Si on Al's site in Ca3Al2As4 (C2/c) was studied in r2SCAN with HSE06 band edges, where its zero phonon line (hole capture at charge 0) equals 1.34 eV, its relaxation energy (hole capture at charge 0) equals 0.28 eV, its mean phonon energy (hole capture at charge 0) equals 23 meV, its lower bound on the Huang Rhys factor (hole capture at charge 0) equals 11.9, its classical barrier to nonradiative capture (hole capture at charge 0) equals 1.01 eV and its emission peak if radiative (hole capture at charge 0) equals 1.06 eV. Within r²SCAN, cubic boric oxide (B2O3) (Ia-3, #206) is found to have a calculated band gap of 7.36 eV. In the lab, B2O3 (phase not stated) shows a band gap of 9.0 eV. rhombohedral Al3HfZn3 (R-3m, #166) was studied in HSEsol, where its bulk modulus equals 89 GPa. Within r2SCAN with HSE06 band edges, chromium replacing germanium in monoclinic CaGe4O9 (C2, #5) (4c site (0.22, 0.29, 0.32)) is found to have a transition level above valence band (+2/+1) of 1.96 eV, a transition level below conduction band (+2/+1) of 3.21 eV, a transition level above valence band (+1/0) of 2.56 eV, a transition level below conduction band (+1/0) of 2.61 eV, a transition level above valence band (0/-1) of 4.22 eV and a transition level below conduction band (0/-1) of 0.95 eV. Within r²SCAN, the (111) surface plane of cubic Ag2Na (Fd-3m, #227) (terminated by half a plane of Ag over Na) is found to have a work function of 3.07 eV. tetragonal Ag15Al4In (P4/mmm, #123) was studied in r²SCAN, where its energy of formation equals -0.02 eV per atom. Li4Sm3Ge4 (Immm) was studied in r²SCAN, where its volume equals 19.6 Å³ per atom. As measured, it has a volume of 19.51 Å³/atom (200 K, diffraction). C2H12F6N2O6P2U2 (P-1) was studied in r2SCAN+rVV10, where its elastic constant (C11) equals 63.8 GPa, its elastic constant (C12) equals 32.9 GPa, its elastic constant (C13) equals 26.3 GPa, its elastic constant (C22) equals 89.3 GPa, its elastic constant (C23) equals 32.9 GPa and its elastic constant (C33) equals 45.6 GPa. Within r²SCAN, rhombohedral Cu6Pd3Pt2 (R-3m, #166) is found to have a mean interband ε2 from 800 to 2500 nm of 40. Within HSE06, PtSi(110)/Si(111) interface with N substituted for Si (areal density 1.3 × 10¹⁴ cm⁻²) (remark: another sort of site lies lower; an idealized interface; the same calculation in r2SCAN failed its lab check) is found to have a segregation energy (from the interior of PtSi) of -3.63 eV. The neutral phosphorus self-interstitial in orthorhombic As2B4PSb (Pmm2, #25) (cell size N_atoms = 64) was studied in optB88-vdW (remark: doubtful: the moment doesn't fit the electron count, so bands are partly filled on this k-mesh), where its net spin moment of the cell equals 0.840 μB and its largest spin moment on one atom equals 0.089 μB. Zr3TaSi2 (Fmm2) was studied in r²SCAN (remark: metallic, and in good metals electrons carry most of the heat), where its bulk over shear modulus equals 1.39, its longitudinal sound speed equals 6.23 km/s, its transverse sound speed equals 3.78 km/s, its mean sound speed equals 4.17 km/s, its Debye temperature equals 471 K and its minimum lattice thermal conductivity equals 1.1 W/(m K).